Simulation summary

Sb2AlNAs2 (I-4m2) | DFT (PBEsol) (remark: without LO-TO splitting) | ω_max(Γ): 326 cm⁻¹
layered LiCoO2 (R-3m) | DFT (PBEsol) (remark: without LO-TO splitting) | ω_max(Γ): 586 cm⁻¹; vs measured: highest zone-centre phonon = 594 cm⁻¹ (powder, Raman mapping)
LaBr4O2(ClO2) (P1) | r2SCAN+rVV10 (remark: without LO-TO splitting) | ω_max(Γ): 800 cm⁻¹
Ti3AlGe (Pm-3m) | DFT (r2SCAN) (remark: without LO-TO splitting) | ω_max(Γ): 492 cm⁻¹
Mg5ScAl7Si5N18 (P1) | DFT (r2SCAN) (remark: without LO-TO splitting) | ω_max(Γ): 1004 cm⁻¹
B2NAs (P-4m2), +1.5% [110] uniaxial strain | DFT (PBEsol) (remark: without LO-TO splitting) | ω_max(Γ): 830 cm⁻¹
CaF2 (Fm-3m) | DFT (PBEsol) (remark: without LO-TO splitting) | ω_max(Γ): 320 cm⁻¹; vs measured: highest zone-centre phonon = 323 cm⁻¹ (fluorite, single crystal, 300 K, Raman spectroscopy)
ordered Ta0.5Nb0.5C (P-4m2) | DFT (PBEsol) (remark: without LO-TO splitting) | ω_max(Γ): 719 cm⁻¹
KNaTe (P4/nmm) | PET-OMat-S (machine-learned potential) (remark: without LO-TO splitting) | ω_max(Γ): 181 cm⁻¹
γ-titanium aluminide (P4/mmm) | PET-OMAD-S (machine-learned potential) (remark: without LO-TO splitting) | ω_max(Γ): 304 cm⁻¹
rock-salt zirconium monoboride | DFT (PBEsol) (remark: without LO-TO splitting) | ω_max(Γ): 448 cm⁻¹
ordered Sc0.5In0.5N (R3m) | DFT (PBE) (remark: without LO-TO splitting) | ω_max(Γ): 573 cm⁻¹